We ran r2SCAN+rVV10 on amorphous Ta80Y14Al6 oxide (remark: a learned potential made the glass) and found that its phonon heat capacity Cv(500 K) in the harmonic approximation is 0.370 J/g·K and its phonon heat capacity Cv(600 K) in the harmonic approximation is 0.384 J/g·K.

We ran r2SCAN+rVV10 on copper manganese indium selenide (CuMnInSe3) (space group Cm) and found that its vib. free energy (50 K) is 25 meV atom⁻¹, its vib. free energy (100 K) is 20 meV atom⁻¹, its vib. free energy (298 K) is -40 meV atom⁻¹, its vib. free energy (600 K) is -191 meV atom⁻¹ and its vib. free energy (1000 K) is -452 meV atom⁻¹.

We ran r2SCAN on PrPO4 (space group P21/c) (T = 300 K) and found that its lattice thermal conductivity (κl) along [100] is 4.5 W/m·K, its lattice thermal conductivity along the b axis is 3.6 W/m·K and its κL along c is 4.0 W/m·K. When it is measured, the thermal conductivity is 3.4 W/(m K) (polycrystal, 323 K).

We ran r2SCAN+rVV10 on 1L PbI2 supported on Ta(100) (remark: the sheet didn't stay whole) and found that its unrelaxed W_sep is 2.20 J/m², its interfacial separation d_int is 2.47 angstrom, its contact work function is 3.95 eV and its shift of the vacuum level caused by the 2D overlayer is 0.696 eV.

We ran PBEsol on an I-for-Te substitution in tin telluride (Sn3Te) (space group P4/mmm) (site fraction 1/8) and found that its average DOS within approximately ±0.4 eV of the Fermi level is 0.472 states/eV per atom.

We ran r2SCAN on Ni4ZnAl3 (space group P4/mmm) and found that its theoretical band-gap energy is 0.00 eV.

We ran HSE06+BSE on rubidium platinum sulfide (Rb2PtS2) (space group Immm) and found that its optical gap (lowest bright exciton) is 2.663 eV.

When CuAlS2(101) on top of orthorhombic perovskite BaTiO3(010) is calculated with r2SCAN+rVV10 with HSE06 band edges, the valence band offset Ev(CuAlS2) − Ev(BaTiO3) is 2.63 eV and the conduction band offset Ec(CuAlS2) − Ec(BaTiO3) is 2.25 eV.

We ran r2SCAN on Dy2Si2O7 (space group P-1) (remark: 4f levels left out) and found that its energy above hull (E_hull) is 0.0 meV atom⁻¹ and its crystal density is 6.26 g/cm³. Experiment gives it a density of 6.09 g/cm³ (type B (triclinic), powder, X-ray density).

When cesium lanthanum cadmium telluride (CsLaCdTe3) (space group Cmcm) (T = 300 K) is calculated with r2SCAN+rVV10, the frequency at 50% cumulative lattice thermal conductivity is 29 cm⁻¹ and the frequency at 90% cumulative lattice thermal conductivity is 83 cm⁻¹.

We ran r2SCAN on SrAg2P2 (space group I4/mmm) and found that its main component Vzz of the EFG tensor at P is 9.95 ×10²¹ V/m² and its asymmetry parameter η of the P EFG tensor is 0.00.

We ran r2SCAN on intermetallic LaNi2 (space group I41/amd) and found that its plasma energy is 2.94 eV, its rms band velocity at the Fermi level is 2.77 ×10⁵ m/s, its ρλ is 17.4 ×10⁻¹⁶ Ω m², its minimum unscreened plasma frequency is 2.16 eV, its maximum plasma frequency is 3.26 eV and its electrical resistivity times electron mean free path (ρ·λ) for transport along the best axis is 14.7 ×10⁻¹⁶ Ω m².

When LaIr2GeSi (space group I4mm) is calculated with PBEsol+SOC, the a-axis resistivity at 300 K is 36 μΩ·cm and the ρ (I ∥ c) at 300 K is 13 μΩ·cm.

We ran r2SCAN on thulium cobalt boride (TmCo4B) (space group P6/mmm) and found that its μ_B (excl. 4f moments) is -0.07 μB.

We ran r2SCAN on tantalum iron boride (Ta3Fe20B6) (space group Fm-3m) and found that its E_f is -0.18 eV per atom.

We ran r2SCAN+rVV10 on TaNi2(110) on an AlP(110) substrate (remark: this method failed a lab check: work of separation) and found that its work of separation is 2.56 J/m².

We ran HSE06 on Bi on Ta's site in amorphous Ta2O5 (mean over sites) (remark: this method missed its lab check; a learned potential made the glass; only 3 of 6 sites gave a value) and found that its E_vert(+1→0) referenced to the valence band maximum is 3.52 eV, its unrelaxed charge transition level, energy below E_CBM, +1 → 0 in the +1 geometry is 1.38 eV, its E_vert(0→+1) referenced to the valence band maximum is 0.17 eV, its unrelaxed charge transition level, energy below E_CBM, 0 → +1 in the 0 geometry is 4.76 eV, its E_vert(-3→-2) referenced to the valence band maximum is 3.30 eV and its unrelaxed charge transition level, energy below E_CBM, -3 → -2 in the -3 geometry is 1.54 eV.

When cerium cobalt chromium oxide (CeCoCr2O8) (space group Cm) is calculated with r2SCAN+U shifted to the HSE06 gap, the refractive index at 589 nm in a direction 42° from the a axis is 2.63, the n(589 nm) at 40° from c is 2.59 and the nb(589 nm) is 3.22.

When intermetallic Ru3ZnAl4 (space group Pmmm) is calculated with PBEsol, the lowest optical-branch frequency at the BZ center (negative for an imaginary mode) is 92.53 cm⁻¹, the dimensionless electron–phonon coupling λel-ph is 0.259 and the electron mean free path at 300 K is 14.16 nm.

We ran HSE06 on La2C2S (space group C2/c) and found that its theoretical band-gap energy is 0.00 eV.

When ilmenite-type CaSnO3(10-14) on top of ScPdSb(110) is calculated with r2SCAN+rVV10 with HSE06 band edges, the valence band offset Ev(CaSnO3) − Ev(ScPdSb) is -4.29 eV and the conduction band offset Ec(CaSnO3) − Ec(ScPdSb) is 0.115 eV.

When NbMoSe3Te (space group Imm2) is calculated with TASK, the theoretical band-gap energy is 0.00 eV.

We ran HSE06+SOC on electrons in copper cadmium aluminum sulfide (CuCdAlS3) (space group Cm) and found that its thermopower at 300 K for a doping level of 1e+18 cm⁻³ is -302 μV/K, its thermopower at 300 K for a doping level of 1e+19 cm⁻³ is -128 μV/K and its thermopower at 300 K for a doping level of 1e+20 cm⁻³ is -34 μV/K.

We ran r2SCAN+rVV10 on GdTaO4(001) on a Sb2Te3(0001) substrate and found that its work of separation is 0.35 J/m², its smallest cross-interface atomic separation is 3.12 angstrom and its interface dipole Δ is 0.33 eV.

When Ba6Sr23 (space group Fm-3m) is calculated with r2SCAN, the saturation magnetization is 0.013 T and the spin polarization ratio at the Fermi level is 11 %.

When hafnium tin selenide (Hf5Sn3Se) (space group P63/mcm) is calculated with r2SCAN, the E_f is -0.66 eV per atom.

When Fm-3m TiC(100) on I-42d MgSiAs2(101) is calculated with r2SCAN+rVV10 (remark: this method failed a lab check: work of separation), the work of separation is 0.88 J/m².

When silver platinum rhodium oxide (AgPtRhO4) (space group Imma) is calculated with HSE06, the theoretical minimum direct band gap is 2.38 eV, the theoretical band gap including spin-orbit coupling is 2.30 eV and the theoretical direct band gap with SOC is 2.44 eV.

We ran r2SCAN+rVV10 on VSe4 (space group C2/c) and found that its closest Se–Se contact distance is 2.30 angstrom and its shortest V–Se bond length is 2.53 angstrom.

We ran r2SCAN+rVV10 on strontium gold arsenide (Sr3Au4As2) (space group C2/m) and found that its main component Vzz of the EFG tensor at As is -14.8 ×10²¹ V/m², its asymmetry parameter η of the As EFG tensor is 0.29, its unsigned quadrupole coupling constant (QCC) of As is 111 MHz and its highest-frequency As NQR line is 56.3 MHz.

When IrO3 (space group P6322) is calculated with LDA, the average DOS within approximately ±0.2 eV of the Fermi level is 0.601 states/eV per atom.

We ran r2SCAN on intermetallic HfAgAu (space group I4mm) and found that its E_f is -0.31 eV per atom.